DFT results

DFT-r2SCAN gives Zn4Pd4Hf3 (space group Immm) a mean Bader charge on hafnium atoms of 1.44 e, a mean Bader charge on palladium atoms of -1.05 e and a mean Bader charge on zinc atoms of -0.03 e.

DFT-r2SCAN gives AuSb2 (space group Pa-3) a stiffness coefficient c11 of 133 GPa, a stiffness coefficient c12 of 55.7 GPa and a stiffness coefficient c44 of 24.7 GPa.

DFT-r2SCAN predicts that MnCr2V (space group I4/mmm) has an unscreened intraband plasma energy of 3.43 eV, a lowest bare plasma energy over all polarisations of 2.97 eV, a lowest bulk plasmon energy of 15.77 eV, a solar absorptance αs (opaque) of 46 %, a daylight transmittance of a 10 nm film of 14 % and a hyperbolic bandwidth of 0.00 eV.

r²SCAN+rVV10 gives the (121) face of GaInAg2S4 (space group I-4) a surface energy per unit area of 0.69 J/m^2.

r²SCAN with spin–orbit coupling predicts that CrCuF6 (space group P-1) has a Cu orbital moment for magnetization along [1 −0.20 −0.96] of 0.031 Bohr magnetons, a Cr orbital moment for magnetization along [1 −0.20 −0.96] of -0.024 Bohr magnetons, a Cu orbital moment for magnetization along [1 0.64 0.71] of 0.069 Bohr magnetons and a Cr orbital moment for magnetization along [1 0.64 0.71] of -0.034 Bohr magnetons.

r²SCAN+rVV10 predicts that MgGa2Se4 (space group P-42m) has a calculated direct gap Eg^dir of 1.78 eV. Experiment gives MgGa2Se4 (defect chalcopyrite-like, tetragonal, I-4) a band gap of 2.96 eV (powder, 300 K, UV-Vis-NIR diffuse reflectance).

DFT-r2SCAN predicts that sodium rhodizonate (NaC3O3) has a mean Bader charge on sodium atoms of 0.90 e, a mean Bader charge on carbon atoms of 0.90 e and a mean Bader charge on oxygen atoms of -1.20 e.

MS0 predicts that ordered Mg0.5Zn0.5Te (space group R3m) has a calculated band gap of 1.69 eV.

DFT-r2SCAN predicts that GaZn3Ag4La2 (space group P-4m2) has a Vzz(La) of 4.87 ×10²¹ V/m², an EFG asymmetry parameter η at the La site of 0.32, an unsigned quadrupole coupling constant (QCC) of La of 24.3 MHz, a max. NQR freq. (La) of 5.14 MHz, a Vzz(Ga) of -4.37 ×10²¹ V/m² and an EFG asymmetry parameter η at the Ga site of 0.00.

r²SCAN+rVV10 gives cubic ZnS(100) on top of KF(100) a work of separation of 0.626 J/m^2, a shortest nearest-neighbor distance across the interface of 2.05 Å and a dipole potential step across the interface of 2.41 eV.

DFT-r2SCAN gives IrBiCa2O6 (space group R-3) a net spin moment of 0.00 μB/atom.

DFT-r2SCAN predicts that Ru4GdCsSi2As2 (space group P4/mmm) has a mass per unit volume of 7.20 g cm⁻³, an energy relative to the most stable decomposition products of 10 meV per atom, an atomization energy per atom of 5.24 eV/atom and a density of states at the Fermi level of 0.25 per eV per atom.

r²SCAN+rVV10 with HSE06 band edges gives HfNBr on GaGeTe (remark: this method failed a lab check: barrier for holes) a valence band offset Ev(GaGeTe) − Ev(HfNBr) of 1.742 eV.

DFT-r2SCAN gives Al2Y3Ge2 (space group Immm) a Vzz(Al) of 1.17 ×10²¹ V/m², an EFG asymmetry parameter η at the Al site of 0.01, an unsigned quadrupole coupling constant (QCC) of Al of 4.16 MHz, a max. NQR freq. (Al) of 1.25 MHz, a Vzz(Ge) of 4.65 ×10²¹ V/m² and an EFG asymmetry parameter η at the Ge site of 0.51.

DFT-r2SCAN predicts that wurtzite CdTe (space group P63mc) (at 2 GPa) has a lowest zone-centre optic mode frequency (negative when imaginary) of 23.89 cm^-1, an average κL at 300 K of 4.314 W/(m K), a 300 K lattice thermal conductivity (LTC) transverse to the c axis of 4.018 W/(m K) and a directionally averaged lattice thermal conductivity at 300 K without isotope scattering of 4.389 W/(m K). In the lab, CdTe (F-43m) at ambient pressure shows a thermal conductivity of 7.5 W/(m K) (300 K). In the lab, CdTe (zincblende, F-43m) at ambient pressure shows a thermal conductivity of 0.06 W/(cm K).

DFT-PBEsol gives InAlY2O6 (space group P21/c) an electron effective mass of 0.44 m₀.

DD-RSH-CAM predicts that Cd vacancy in CdIn2GeAs4 (space group I-42m) (remark: further charges may be stable) has a transition level (+2/−2) above Ev of 0.16 eV and a transition level (+2/−2) below Ec of 0.38 eV.

PET-OMAD-S (machine-learned potential) gives a neutral Mg antisite on the Sc site (MgSc) in Al9Sc2Mg (space group P4/mmm) (48-atom supercell, referenced to the pure elements) a formation energy of 2.03 eV.

DFT-PBEsol gives Co3MnLa2Ge4 (space group C222) (remark: doubtful: the cell and its end members may not have kept one structure) a formation energy referenced to the I4/mmm phases of LaMn2Ge2 and LaCo2Ge2 of 3.795 meV per atom.

the RPA on the volume (on r²SCAN's orbitals) gives AlLaSi2 (space group P-3m1) a RPA equilibrium volume of 21.56 Å3/atom. Experiment gives AlLaSi2 (P-3m1) a volume of 21.80 Å³/atom (diffraction).

DFT-r2SCAN gives Mg3Pt (space group P63cm) a K0 of 76 GPa.

r²SCAN+rVV10 gives ZrCs2Se3 (space group Cmcm) a shear modulus μ of 9.6 GPa, a Young's modulus of 25.4 GPa, a Poisson's ratio of 0.32, a mass per unit volume of 4.47 g cm⁻³, an incompressibility K of 22.6 GPa and a universal anisotropy index (5G_V/GR + KV/KR − 6) of 1.5.

DFT-r2SCAN predicts that CuAl2-type dichromium boride has a mean atomic volume of 9.2 Å3/atom. As measured, it has a volume of 9.67 Å³/atom (diffraction).

DFT-r2SCAN predicts that the a-ZrO2/crystalline Pt3W interface, interfacial oxygen 2 nm⁻² (remark: a learned potential made the glass; this method failed its lab check) has an effective workfunction Φ_eff of 4.992 eV.